First-principles data

C16H10HgN4S4 in C2, (001) in-plane biaxial strain of -0.8% by HSE06+D3 → V/N 13 Å³/atom; vs experiment: unstrained C16H10HgN4S4 (C2): volume = 12.51 Å³/atom (105 K, diffraction)
La2PdPt4Al3 in P-4m2 by DFT (r2SCAN) → V/N 19 Å³/atom